crystal	space group	system	theory	remark	result	lab value
Mg2Cd2Zn2Se5S	C2	-	DFT-HSE06	-	calculated Eg (direct) 2.378 eV	-
Bi4La5Se	Immm	-	r2SCAN+rVV10	-	V/N 34.7 Å³ per atom	-
Al4Fe5Mn	Pmmm	-	r2SCAN+DMFT at 600 K with a fixed double counting	-	DMFT magnetic-ion character of the band-edge states (lesser of the two edge values, 0 if there is no gap or a broad band defines it) 0.00 %	-
Rh3Ru2Ca2B4	Fmmm	-	DFT-r2SCAN	-	unscreened Drude ħω_p 3.29 eV; lowest principal unscreened plasma frequency 2.69 eV; lowest bulk plasmon energy 15.51 eV; plasmonic quality factor −ε1/ε2 at 633 nm 0.06; solar absorptance αs (opaque) 48 %; daylight transmittance of a 10 nm film 34 %	-
ErHSe	P-6m2	-	DFT-r2SCAN	-	V/N 16.0 Å³ per atom	-
SrRu2Sn2B	P4/mmm	-	DFT-r2SCAN	-	Re εr at 633 nm wavelength 6.5; imaginary part of the dielectric function at 633 nm 14	-
Sn2GaY2	C2/m	-	DFT-r2SCAN	-	electronic density of states N(EF) with SO coupling 0.31 per eV per atom	-
MgSn3O4	Amm2	-	rVV10	-	V/N 18.5 Å³ per atom	-
Pnma BaH2(100) on Pm-3m KZnF3(100)	-	-	r2SCAN+rVV10 with HSE06 band edges	-	barrier height for holes going from the film to the substrate 2.27 eV	-
Zn2Pd5Mn	I4/mmm	-	DFT-r2SCAN	-	formation energy per atom -0.51 eV/atom	-
RhCrAs	P-62m	120° magnetic order	DFT (LDA)	-	N(E) within ~0.2 eV of EF 0.857 states/eV per atom; largest atomic spin magnetic moment 2.554 μB	RhCrAs (P-62m): ordered moment = 2.21 μB (for Cr, 3.5 K, neutron powder diffraction)
beta-SeO2	Pmc21	-1.6% (001) biaxial strain	rVV10	without LO-TO splitting	ω_max(Γ) 853 1/cm	-
meyerhofferite (CaB3O3(OH)5·H2O)	-	(001) facet, H-terminated, with H and O3H2 beneath, from the bulk band edges	DFT-HSE06	-	surface electron affinity (EA) 0.20 eV	-
Ta2VF12	P-1	-	DFT-HSE06	-	calculated min. direct gap 3.09 eV; bandgap calculated with spin–orbit coupling (SOC) 2.95 eV	-
V3Ta5	P4/mmm	-	r2SCAN+rVV10+SOC	-	N(E) within ~0.2 eV of EF 1.520 states/eV per atom	-
Mn2MgLi5N3S(100) surface	Pc	-	DFT-r2SCAN	-	surface energy γ 0.78 J/m²	-
Cd2ZnSe2S	Cmc21	Zn vacancy, in the growth that favours it most	r2SCAN+rVV10 with HSE06 band edges	further charges may be stable	defect formation energy at the valence band maximum (q = +4) 2.41 eV; defect formation energy at the valence band maximum (q = +3) 1.77 eV; defect formation energy at the valence band maximum (q = +2) 1.48 eV; defect formation energy at the valence band maximum (q = 0) 2.18 eV; defect formation energy at the valence band maximum (q = -1) 2.61 eV; defect formation energy at the valence band maximum (q = -2) 3.59 eV	-
MgYAg2	Fm-3m	-	DFT-r2SCAN	-	mass per unit volume 6.468 g/cc; nearest-neighbor distance averaged over all atoms 3.016 Å; a-axis lattice constant 6.964 Å; average of the 8 shortest interatomic distances from the Y site 3.016 Å	-
film of LaZn5(0001) on cubic ZnS(110)	-	-	r2SCAN+rVV10 with HSE06 band edges	this method failed a lab check: a barrier's change between two metals on one substrate	n-type SBH 1.43 eV; p-type SBH 1.97 eV	-
Al3TiSc12	P4/mmm	-	DFT-r2SCAN	-	V/N 22.2 Å³ per atom	-
ordered Sc0.5In0.25Al0.25N	C2/m	-0.8% strain applied along the [100] axis	PET-MAD-S 1.6 (machine-learned potential)	-	total energy per atom referenced to zero strain 0.875 meV/atom; axial stress under uniaxial loading (tensile positive) -3.189 GPa	-
Al3NiCo2	C2/m	-4.5% (001) biaxial strain, out-of-plane dimension fixed	BEEF-vdW	-	N(E) within ~0.2 eV of EF 0.399 states/eV per atom; total energy per atom referenced to zero strain 64.55 meV/atom; mean biaxial stress (tension positive) -20.81 GPa	-
rutile HfO2	-	Hf vacancy	DFT-HSE06	further charges may be stable	(+1/-4) thermodynamic transition level above the valence band edge 1.36 eV; (+1/-4) thermodynamic transition level below the conduction band edge 4.27 eV	-
C3H7NO4	Pna21	-	DFT-HSE06	-	calculated bandgap energy 4.92 eV	-
P(010) deposited on InF3(0001)	-	-	r2SCAN+rVV10	-	ideal work of separation 0.08 J/m²; shortest nearest-neighbour distance across the interface 2.65 Å; dipole potential step across the interface -0.98 eV	-
PdZnTl2F6	P4/mmm	-	DFT-r2SCAN	-	energy above hull (E_hull) 8 meV/atom; cohesive energy per atom 3.51 eV/atom; mass per unit volume 7.69 g/cc; formation energy with SOC -1.965 eV/atom	-
In5CuNi2	Imm2	P = 8 GPa	WC	-	N(E) within ~0.2 eV of EF 0.405 states/eV per atom	-
RhScTe	F-43m	carriers: electrons, per-atom: 0.05	DFT-r2SCAN	-	SC transition temperature (r2SCAN, electron-doped, 0.05 e⁻/atom) 0.0 K; superconducting Tc from an anisotropic r2SCAN calculation with 0.05 extra electrons/atom 0.1 K; r2SCAN electron-phonon coupling constant λ at a doping of 0.05 electrons per atom 0.29; α²F-weighted log-average phonon energy from r2SCAN with 0.05 excess electrons per atom 19.6 meV	-
Rh4ZrMg3	R-3m	-	DFT-PBEsol	-	N(E) within ~0.2 eV of EF 0.416 states/eV per atom; arithmetic mean of the Voigt and Reuss shear moduli 65.82 GPa; VRH Young's modulus 171.2 GPa; C11 235.3 GPa; C12 104.1 GPa; C13 89.39 GPa	-
Zr2Tl5F13	C2/m	-	DFT-r2SCAN	-	first-neighbor distance r(Zr–F) 2.05 Å; first-neighbor distance r(Tl–F) 2.66 Å	-
B2 RuV	Pm-3m	-	DFT-r2SCAN	-	V/N 13.3 Å³ per atom	volume = 13.50 Å³/atom (diffraction)
Mo2V2S3Te5	P3m1	neutral Te vacancy (site 5 of 5), 36-atom cell	r2SCAN+rVV10	-	N(E) within ~0.4 eV of EF 0.225 states/eV per atom; spin polarization ratio near the Fermi energy 16.59 %; net spin magnetization integrated over the cell 7.977 μB; largest atomic spin magnetic moment 1.703 μB	-